Q: What does self-consistent phonons (a learned potential corrected by PBEsol, on DFT's structure as the potential relaxed it when warm) give for cubic CaCsCl3 (temperature: 300)?
A: The lowest static frequency in the superlattice at 300 K by SCPH in a potential corrected to PBEsol is 23 cm⁻¹, the static frequency of the softest mode that doubles the cell at 300 K by SCPH in a potential corrected to PBEsol is 23 cm⁻¹, the static frequency of the lowest optical mode at Γ at 300 K by SCPH in a potential corrected to PBEsol is 51 cm⁻¹, the static frequency of the lowest optical mode at Γ, if it's polar, at 300 K by SCPH in a potential corrected to PBEsol is 51 cm⁻¹, the anharmonicity σ at 300 K by SCPH as relaxed by a learned potential corrected to PBEsol is 0.35 and the volume at 300 K by SCPH in a potential corrected to PBEsol is 31.35 Å³ per atom.

Q: What does self-consistent phonons (a learned potential corrected by PBEsol, on DFT's structure as the potential relaxed it when warm) give for AlCaSi (space group I41md, No. 109) (temperature: 300)?
A: The lowest static frequency in the superlattice at 300 K by SCPH in a potential corrected to PBEsol is 32 cm⁻¹, the static frequency of the softest mode that doubles the cell at 300 K by SCPH in a potential corrected to PBEsol is 34 cm⁻¹, the static frequency of the lowest optical mode at Γ at 300 K by SCPH in a potential corrected to PBEsol is 120 cm⁻¹, the anharmonicity σ at 300 K by SCPH in a potential corrected to PBEsol is 0.24, the volume at 300 K by SCPH in a potential corrected to PBEsol is 21.78 Å³ per atom and the vibrational free energy at 300 K by SCPH in a potential corrected to PBEsol is -3.3 meV per atom.

Task: estimate the self-consistent phonons (a learned potential corrected by PBEsol, on DFT's structure as the potential relaxed it when warm) result for PbBr2 (space group Pnnm, No. 58) (temperature: 300).
Answer: lowest static frequency in the superlattice at 300 K by SCPH in a potential corrected to PBEsol 13 cm⁻¹, static frequency of the softest mode that doubles the cell at 300 K by SCPH in a potential corrected to PBEsol 15 cm⁻¹, static frequency of the lowest optical mode at Γ at 300 K by SCPH in a potential corrected to PBEsol 22 cm⁻¹, anharmonicity σ at 300 K by SCPH as relaxed by a learned potential corrected to PBEsol 0.42, volume at 300 K by SCPH in a potential corrected to PBEsol 37.04 Å³ per atom and vibrational free energy at 300 K by SCPH in a potential corrected to PBEsol -96.2 meV per atom
In experiments on PbBr2 (Pnma), the volume is 30.32 Å³/atom (diffraction).